Calculated properties

calcium vanadium oxide (Ca5VO6) in C2/m, +1% uniaxial strain along [010] / MACE-MPA-0 (machine-learned potential) (remark: not the ground state) / average volume per atom: 13.6 A^3/atom
intermetallic Mg2NiAg3 in R-3m / HSE06 / average volume per atom: 17.9 A^3/atom
intermetallic VPd7 in I4/mmm / GFN1-xTB (tight binding) / average volume per atom: 14.9 A^3/atom
OsRhPtNi in Pmmm, +2.4% biaxial strain in the (010) plane / PBEsol / average volume per atom: 13.6 A^3/atom
Na4CeDy3S8 in R-3m / r2SCAN / average volume per atom: 23.1 A^3/atom
tetragonal Fe2B in I4/mcm / r2SCAN / average volume per atom: 9.2 A^3/atom; vs observed: volume 9.24 Å³/atom (diffraction)
intermetallic PdPt8 in I4/mmm / r2SCAN / average volume per atom: 15.3 A^3/atom
Sc2Au8Zn in Immm / r2SCAN / average volume per atom: 18.0 A^3/atom
Mg5SnSe4Te2 in Pmm2 / r2SCAN / average volume per atom: 24.2 A^3/atom
LaY2Rh2 in Cmcm / r2SCAN / average volume per atom: 25.5 A^3/atom
intermetallic Mo2Rh in I4/mmm / r2SCAN / average volume per atom: 15.0 A^3/atom
intermetallic Co4PdPt3 in Cm / MACE-MPA-0 (machine-learned potential) / average volume per atom: 13.5 A^3/atom
intermetallic NbRh2Pt6 in P4_2/mnm / r2SCAN / average volume per atom: 15.1 A^3/atom
ordered ZnYCuAs1.5P0.5 in Cm / HSE06 / average volume per atom: 19.3 A^3/atom
scandium iodide (ScI2) in P6_3mc / r2SCAN+rVV10 / average volume per atom: 33.1 A^3/atom
PbGe2SeTe2 in Immm / PBEsol / average volume per atom: 26.6 A^3/atom
Sn3SiO5 in C2 / r2SCAN+rVV10 / average volume per atom: 15.7 A^3/atom
potassium silver selenide (KAgSe2) in C2/c / r2SCAN+rVV10 / average volume per atom: 26.5 A^3/atom
Li2ZnSiSe4 in Pmn2_1 / r2SCAN+rVV10 / average volume per atom: 22.3 A^3/atom
RuAg2O2F4 in C2/m / PBEsol / average volume per atom: 15.6 A^3/atom
Tl2Cu3(AsF6)F6 in R-3m / r2SCAN+rVV10 / average volume per atom: 15.5 A^3/atom
intermetallic Nb2Co in I4/mmm / r2SCAN / average volume per atom: 15.8 A^3/atom
intermetallic ScMnRhPd in F-43m / r2SCAN / average volume per atom: 15.8 A^3/atom
ordered Sn0.25Ge0.5Si0.25 in I-42d / HSE06 / average volume per atom: 24.7 A^3/atom